Task: estimate the r2SCAN+D3(BJ) result for AuGaTe2 (P1, triclinic) (-0.5% biaxial strain in the (001) plane).
Answer: volume 29.3 Å³/atom

Q: What does r2SCAN+rVV10 give for chalcopyrite InGaP2 (I-42d, tetragonal)?
A: The volume is 22.6 Å³/atom.

Task: estimate the hybrid DFT (HSE06) result for hexagonal TaSi2.
Answer: volume 14.4 Å³/atom
As measured, it has a volume of 14.47 Å³/atom (diffraction).

Q: What does DFT (r2SCAN) give for Ta4Pt5Pd (P4/mmm, tetragonal)?
A: The volume is 16.0 Å³/atom.

Q: What does rev-vdW-DF2 give for PtS2 (P63mc)?
A: The volume is 19.2 Å³/atom.
When PtS2 (P-3m1) is measured, the volume is 18.26 Å³/atom (diffraction).

Task: estimate the DFT (r2SCAN) result for Al4TiO8 (C2/m).
Answer: volume 10.2 Å³/atom

Task: estimate the AM05 result for NaIn(TeO3)2 (Pbca, orthorhombic).
Answer: volume 15.1 Å³/atom
When it is measured, the volume is 14.96 Å³/atom (298 K, diffraction).

Task: estimate the r2SCAN+U result for Sr4Fe3IrO12 (P4/m).
Answer: volume 12.0 Å³/atom